First-principles data

We ran PBEsol on LiCsTeCl₆ in P312, No. 149 (under an applied pressure of 2 GPa) and found that its lowest optical phonon frequency at Γ (imaginary shown as negative) is 27.82 1/cm, its ε∞ (isotropic average) is 3.395, its n∞ (orientational average) is 1.843 and its birefringence Δn (ne − no) is -0.121. When a-Si₀.₈₄Mg₀.₁₆O₀.₄₂₄N₀.₉₄₄ is calculated with r²SCAN+rVV10 (remark: a learned potential made the glass), the mean Born charge of Mg is 2.11 e, the mean Born charge of N is -2.32 e, the mean Born charge of O is -1.99 e and the mean Born charge of Si is 3.19 e. When epsilon-GaSe is calculated with optB86b-vdW, the volume per atom is 24.9 Å3/atom. Experimentally, it has a volume of 24.14 Å³/atom (diffraction). When BiY₆Se₄ in Cmcm, No. 63 is calculated with r²SCAN+rVV10, the nearest-neighbour bond length d(Y–Se) is 2.78 angstrom and the nearest-neighbour bond length d(Y–Bi) is 3.10 angstrom.